DFT (r2SCAN) gives CaNi$_{2}$As$_{2}$ (I4/mmm) a superconducting gap parameter Δ of 0.12 meV, a relative spread of the superconducting gap of 100 %, a London penetration depth λ$_{L}$ of 50 nm, a coherence length of 630 nm, a phonon-enhanced Sommerfeld coefficient of 8.0 mJ/(K² mol of formula units) and a DOS at E$_{F}$ summed over both spin channels of 0.44 per eV per atom. In the lab, CaNi2As2 (I4/mmm) shows a Sommerfeld coefficient of 9.3 mJ/(mol K²) (from 2 to 10 K, from the heat capacity, on a single crystal).

r2SCAN, quasi-harmonic to first order, at constant pressure, with the electrons' part, if any gives Cu$_{2}$ZnSnSe$_{2}$S$_{2}$ (C2) a constant-pressure heat capacity C$_{p}$ at room temperature computed with the r2SCAN functional of 188.8 J/(mol K).

r2SCAN+rVV10 predicts that Sr$_{4}$P$_{2}$Te (Fd-3m) has a constant-volume heat capacity (Cv, 50 K) of 72.8 J/(mol K), a constant-volume heat capacity (Cv, 100 K) of 126.7 J/(mol K), a constant-volume heat capacity (Cv, 200 K) of 158.9 J/(mol K), a constant-volume heat capacity (Cv, 298 K) of 167.3 J/(mol K), a constant-volume heat capacity (Cv, 600 K) of 172.9 J/(mol K) and a constant-volume heat capacity (Cv, 1000 K) of 173.6 J/(mol K).

PBEsol+DMFT predicts that CrCo$_{2}$ (Cm) (4 GPa) has an electronic specific-heat coefficient γ of 14.523 mJ/(mol K²).